Calculations on pyrochlore Os<sub>2</sub>KO<sub>6</sub> with r2SCAN0 yield a calculated band gap of 0.00 eV. In experiments on Os2KO6 (Fd-3m), the band gap is 0 eV (a metal, no gap). With DFT-HSE06, we obtain for SnTiO<sub>3</sub> (space group P-31c) a calculated band gap of 2.13 eV. Experimentally, SnTiO3 (R-3) has a band gap of 1.82 eV (powder, diffuse reflectance). Calculations on CrZnO<sub>4</sub> (space group C2/m) with DFT-HSE06 yield a calculated band gap of 3.59 eV. Calculations on Np<sub>2</sub>PbBr<sub>8</sub> (space group C2/m) with DFT-HSE06 yield a calculated band gap of 3.08 eV. With DFT-HSE06, we obtain for ordered Cd<sub>0.5</sub>Hg<sub>0.25</sub>Zn<sub>0.25</sub>S (space group P1) a calculated band gap of 1.65 eV. Calculations on Ru<sub>2</sub>TiSc (space group P4/mmm) with DFT-r2SCAN yield a calculated band gap of 0.00 eV. With DFT-HSE06, we obtain for ZnLiPt (space group I4mm) a calculated band gap of 0.00 eV. Calculations on TiCaF<sub>5</sub> (space group P2<sub>1</sub>/c) with r2SCAN+U yield a calculated band gap of 1.97 eV.